First-principles data

Compound; Space group; Case; Method; Remark; V/N [Å3/atom]; experimental value
Na3 Ni2 O6 Ru1; #12; -; r2SCAN+U; -; 10.5; -
CsMnCl4; P4/mmm; -; r2SCAN+U; -; 30.3; -
F4 Li1 Rh1; #109; -; r²SCAN; -; 10.9; -
antiperovskite Ba₃SnO; #221; -; PBE; -; 33.1; volume = 32.34 Å³/atom (diffraction)
Ni3Si; Pm-3m; at 6 GPa; GFN1-xTB (tight binding); -; 11.7; -
Co2 H6 Sr1; #162; -; r²SCAN; -; 9.1; -
hexagonal lithium phosphide; -; +1% isotropic strain within the (112̄0) plane; PBEsol; doubtful; 14.6; unstrained Li3P (P63/mmc): volume = 14.63 Å³/atom (167 K, diffraction)
Cu1 Eu1 In4; #63; -; r²SCAN; -; 23.5; volume = 23.38 Å³/atom (diffraction)
Al2 Ca1 Li1; #166; -; r²SCAN; -; 20.6; -
rock-salt lithium chloride; -; -; LAK; -; 16.6; volume = 17.00 Å³/atom (diffraction)
β-LiAl; Fd-3m; +2% uniaxial strain along [110]; PBE+D3(BJ); -; 15.4; -
cesium sulfide (Cs₂S); #225; -; r²SCAN; -; 45.3; Cs2S (Pnma): volume = 39.93 Å³/atom (diffraction)
Al7 Pd3; #229; -; r²SCAN; -; 16.6; -
Ge1 La1 Rh1 Si1; #63; -; r²SCAN; -; 19.9; -
rock-salt YS; Fm-3m; +0.8% biaxial strain in the (001) plane; PBEsol; -; 20.6; unstrained YS (Fm-3m): volume = 20.65 Å³/atom (diffraction)
fluorite calcium fluoride; -; +2% isotropic strain within the (111) plane; PBE+D3; -; 14.2; unstrained CaF2 (Fm-3m): volume = 13.59 Å³/atom (298 K, diffraction)